DFT results

| compound | space group | case | expt. | theory | remark | result |
|---|---|---|---|---|---|---|
| Ca3CdBr6Cl2 | C2/m | - | - | r²SCAN+rVV10 | - | energy above hull 25 meV/atom; cohesive energy 3.71 eV/atom; density 3.62 g/cm³ |
| C$_{12}$H$_{10}$N$_{2}$O$_{4}$SZn | C2/c, no. 15 | - | - | r²SCAN+rVV10 | - | electrons per atom (filled shells, N 2p) 3.7; band centre from the valence band top (filled shells, N 2p) -4.80 eV; electrons per atom (filled shells, H 1s) 0.7; band centre from the valence band top (filled shells, H 1s) -5.91 eV; electrons per atom (filled shells, Zn 3d) 9.9; band centre from the valence band top (filled shells, Zn 3d) -4.73 eV |
| Sr$_{3}$TeS$_{2}$ | Immm, no. 71 | self-trapped electron polaron | - | r²SCAN+rVV10 | no self-trapped carrier was found | trapping energy 0.00 eV |
| HoRu2Si2 | I4/mmm, No. 139 | - | - | DFT (r2SCAN) | - | plasma frequency 4.79 eV; rms Fermi velocity 5.95 ×10⁵ m/s; resistivity times mean free path 13.2 ×10⁻¹⁶ Ω m²; lowest plasma frequency 4.31 eV; highest plasma frequency 5.63 eV; resistivity times mean free path along best axis 9.77 ×10⁻¹⁶ Ω m² |
| Na$_{2}$InSbS$_{4}$ | R$\bar{3}$m, no. 166 | - | - | r²SCANh | - | energy of formation -0.93 eV per atom |
| Sr$_{3}$IBr$_{5}$ | Cmmm, no. 65 | - | - | r²SCAN+rVV10 | - | mean Bader charge (Sr) 1.60 e; mean Bader charge (I) -0.77 e; mean Bader charge (Br) -0.81 e |
| SrBi$_{3}$CuS$_{6}$ | Pmc2$_{1}$, no. 26 | - | - | DFT (r2SCAN) | signs depend on the cell's orientation | piezoelectric strain coefficient (d15) 78.7 pC/N; piezoelectric strain coefficient (d24) 1.3 pC/N; piezoelectric strain coefficient (d31) 2.1 pC/N; piezoelectric strain coefficient (d32) -2.6 pC/N; piezoelectric strain coefficient (d33) 3.1 pC/N |
| CdS | R3m, no. 160 | positive charge carriers (holes) | - | r²SCAN+SOC | - | Seebeck coefficient at 300 K (doping 1e+18 per cm³) 586 μV/K; Seebeck coefficient at 300 K (doping 1e+19 per cm³) 390 μV/K; Seebeck coefficient at 300 K (doping 1e+20 per cm³) 205 μV/K; Seebeck coefficient at 300 K (doping 1e+21 per cm³) 64 μV/K |
| C$_{14}$H$_{14}$ClN$_{3}$O$_{2}$ | P2$_{1}$, no. 4 | - | - | r²SCAN+rVV10 | - | field gradient Vzz (Cl) 34.7 ×10²¹ V/m²; field gradient's asymmetry (Cl) 0.12; quadrupole coupling size (Cl) 68.6 MHz; highest NQR line (Cl) 34.4 MHz |
| Ca2Pt3O8 | C2/m | at 300 K | - | DFT (r2SCAN) | - | median free path (heat carriers) 84 nm; median speed (heat carriers) 2.6 km/s; median lifetime (heat carriers) 26 ps |
| BiInTe$_{2}$ | R3m, no. 160 | $\mathrm{Bi_{i}}$ | - | hybrid DFT (HSE06) | further charges may be stable; The perfect crystal gains by a distortion that a defect or a carrier set off in another calculation, so it is probably unstable at 0 K, and these numbers are for the undistorted form | transition level above valence band (+1/0) 0.15 eV; transition level below conduction band (+1/0) 0.00 eV |
| CuS | F$\bar{4}$3m, no. 216 | - | CuS (P63/mmc): volume 16.96 Å³/atom (295 K, diffraction) | PET-MAD-S 1.6 (machine-learned potential) | - | volume 17.2 Å³ per atom |